silver selenate (space group I-42m, tetragonal) by r²SCAN → hole mass (in the ab plane) 0.78 m_e, hole mass (along c) 3.7 m_e
Cu2CdSnSTe3 (space group Cm, monoclinic), P = 0.5 GPa by PBEsol → lowest optical phonon at the zone centre (negative if imaginary) 43.70 cm⁻¹
Ni9GaSi2 (space group P4/mmm, tetragonal) by r²SCAN → plasma frequency 2.18 eV, rms Fermi velocity 1.74 ×10⁵ m/s, resistivity times mean free path 21.7 ×10⁻¹⁶ Ω m², lowest plasma frequency 2.06 eV, highest plasma frequency 2.25 eV, resistivity times mean free path along best axis 20.5 ×10⁻¹⁶ Ω m²
rock-salt lead telluride (space group Fm-3m, cubic), F_Te defect, at the allowed chemical potentials that minimize its formation energy by r2SCAN+rVV10 with HSE06 band edges → formation energy with Fermi level in mid gap 1.01 eV
AgCu2GeS4 (space group I-42m, tetragonal) by r²SCAN → states at the Fermi level 0.77 per eV per atom
W7Cr (space group R-3m, rhombohedral) by r²SCAN → colour CIELAB (L*) 80, colour CIELAB (a*) 0.00, colour CIELAB (b*) 2, colour CIELAB (C*) 2
Sr2PdZnGa2 (space group Ibam, orthorhombic) by r²SCAN → states at the Fermi level 0.62 per eV per atom
Co2Pd2Pt (space group Immm, orthorhombic) by r²SCAN → energy of formation 0.0 eV/atom
TbAgTe2 (space group P-42_1m, tetragonal) by r2SCAN and r2SCAN+rVV10 (remark: signs depend on the cell's orientation) → electrons' part of the Pockels coefficient (r41) 0.12 pm/V, electrons' part of the Pockels coefficient (r63) 0.11 pm/V
Ag6SbAsS6 (space group R3, rhombohedral) by r2SCAN + SOC → undoped carriers of each sign (600 K) 3.2e+14 per cm³, undoped carriers of each sign (900 K) 3.8e+16 per cm³
Fe5Al (space group C2/m, monoclinic) by r²SCAN → shear modulus 87.7 GPa, Young's modulus 223 GPa, Poisson ratio 0.27, density 7.10 g/cm³, hydrostatic bulk modulus 160 GPa, universal anisotropy index 1.5
LaMg2GaO5 (space group P2_1/c, monoclinic) by r²SCAN → net moment 0.0 μB/atom
tin(IV) fluoride (space group Cmmm, orthorhombic) by r2SCAN+rVV10 → elastic constant (C11) 40.0 GPa, elastic constant (C12) 12.7 GPa, elastic constant (C13) 27.3 GPa, elastic constant (C22) 45.1 GPa, elastic constant (C23) 39.2 GPa, elastic constant (C33) 240 GPa
bismuth metaphosphate (space group C222_1, orthorhombic) by HSE06 → calculated band gap 6.5 eV
amorphous Nb47Ti47Si6 oxide by r2SCAN+rVV10 (remark: a learned potential made the glass; this method failed its lab check; its conductivities tend to be low) → Allen-Feldman thermal conductivity (100 K) 0.453 W/(m K), Allen-Feldman thermal conductivity (150 K) 0.633 W/(m K), Allen-Feldman thermal conductivity (200 K) 0.763 W/(m K), Allen-Feldman thermal conductivity (250 K) 0.857 W/(m K), Allen-Feldman thermal conductivity (400 K) 1.01 W/(m K), Allen-Feldman thermal conductivity (500 K) 1.07 W/(m K)
BiIn3Te6 (space group P2_1/m, monoclinic), F_Te defect, reduced coordinates (0.21, 0.25, 0.57), position 2e by r2SCAN+rVV10 with HSE06 band edges (remark: further charges may be stable) → transition level above valence band (+1/-1) 0.22 eV, transition level below conduction band (+1/-1) 0.02 eV
Ge(SO3)2 (space group P21/c) by r²SCAN → hole mass (at 11° from c) 5.1 m_e, hole mass (along b) 9.9 m_e, hole mass (at 11° from the normal to the bc plane) 32 m_e
ZrNb2Ru (space group Immm, orthorhombic) by r²SCAN → unscreened plasma energy of free electrons 5.67 eV, least unscreened plasma energy over polarisations 4.60 eV, lowest plasmon 10.67 eV, plasmonic quality −ε1/ε2 at 633 nm 0.01, sunlight absorbed by an opaque piece 37 %, daylight through a 10 nm film 13 %
Eu(SH)Br (space group P6_3mc, hexagonal) by r2SCAN+rVV10 → volume 26 Å³/atom
C14H19N2O2 (space group Cc) by r2SCAN+rVV10 → electron mass (at 4° from c) 15 m_e, electron mass (along b) 22 m_e, electron mass (at 4° from the normal to the bc plane) 47 m_e
lithium thiogermanate (space group Pnma, orthorhombic) by r2SCAN+D3 → lattice constant a 13.940 Å, lattice constant b 7.672 Å, lattice constant c 6.099 Å; vs experiment: a = 14.034, b = 7.755, c = 6.15 Å (diffraction, on the paper's own axes)
Cu6FeO8 (space group Fm-3m) by r²SCAN → volume 12 Å³/atom
NaLiCeCl6 (space group P-31c, trigonal) by r2SCAN+rVV10 → energy above hull 4 meV/atom, cohesive energy 3.89 eV/atom, density 2.79 g/cm³
Ru2B3 (space group P6_3/mmc, hexagonal), P_B defect (6-fold site), 1-in-24 replacement by HSE06 → density of states within about 0.4 eV of the Fermi level 0.131 states/eV per atom